Experimentally, ClNa (Fm-3m) has a volume of 22.43 Å³/atom (298 K, diffraction). When B1 ClNa is calculated with r2SCAN-L, the volume is 22 Å³/atom. We ran r²SCAN on FeIr3Ru2 (No. 11) and found that its formation energy is 0.0 eV/atom. As measured, S2Zr (P-3m1) has a cohesive energy of 5.98 eV per atom (heats of formation). As measured, S2Zr (hexagonal, P-3m1) has a density of 3.87 g/cm³. We ran r2SCAN+rVV10 on S2Zr (No. 194) and found that its energy above hull is 26 meV/atom, its cohesive energy is 5.81 eV/atom and its density is 3.44 g/cm³. We ran r²SCAN on TbCl2F (C2/c) and found that its isochoric specific heat at 298 K is 0.369 J/(g K). When GeMgSr (No. 62) is calculated with r2SCAN + SOC (remark: The undoped crystal's own electrons and holes change the coefficient by 10 μV/K or more up to 10¹⁹ per cm³ at 600 K and up to 10²⁰ at 900 K, and the second set's often at heavier doping and lower temperature too. Those values, of which some even have their sign reversed, hang on the gap, and on giving electrons and holes the same relaxation time. r2SCAN usually makes a gap too narrow. HSE06 gives these bands a gap of 0.35 eV), the undoped Seebeck coefficient with scattering by density of states (300 K) is -232 μV/K, the undoped Seebeck coefficient with scattering by density of states (600 K) is -87 μV/K and the undoped Seebeck coefficient with scattering by density of states (900 K) is -14 μV/K. We ran AMSET without the carriers' screening of phonons (r2SCAN's bands fitted to HSE06's, with spin-orbit coupling) on Cu3Te4V (No. 215) and found that its mobility of holes at 600 K by AMSET is 124 cm²/(V s), its peak power factor with holes at 600 K by AMSET is 36.4 μW/(cm K²), its Seebeck coefficient with 10¹⁹ holes per cm³ at 600 K by AMSET is 381 μV/K, its peak figure of merit with holes at 600 K for an assumed lattice is 1.19, its mobility of holes at 600 K by AMSET along the second-best axis is 124 cm²/(V s) and its rate at which polar phonons scatter holes in the pure crystal at 600 K is 23.5 per ps. When NiPtSr2 (No. 160) is calculated with r2SCAN+rVV10, the resistivity times mean free path along worst axis is 53.5 ×10⁻¹⁶ Ω m². When CrHf7O32Zn16 (No. 12) is calculated with r2SCANh, the calculated band gap is 1.9 eV. When Cr5Ir6Ni (No. 71) is calculated with r²SCAN, the states at the Fermi level per eV per atom of its element (Cr 3d) is 0.76, the states at the Fermi level per eV per atom of its element (Ni 3d) is 0.75 and the states at the Fermi level per eV per atom of its element (Ir 5d) is 0.68. When FeLiMo3O12Rb2 (No. 62) is calculated with r2SCAN+U, the formation energy is -2.1 eV/atom. We ran r²SCAN on Ca3O8Ta2 (No. 15) (T = 300 K) and found that its median free path (heat carriers) is 15 nm, its median speed (heat carriers) is 2.7 km/s and its median lifetime (heat carriers) is 4.9 ps. We ran HSE06 + SOC on electrons in AlGaS3 (No. 9) and found that its highest power factor over relaxation time (with a coefficient of at least 100 microvolt per K, 300 K) is 15 ×10¹⁰ W/(m K² s).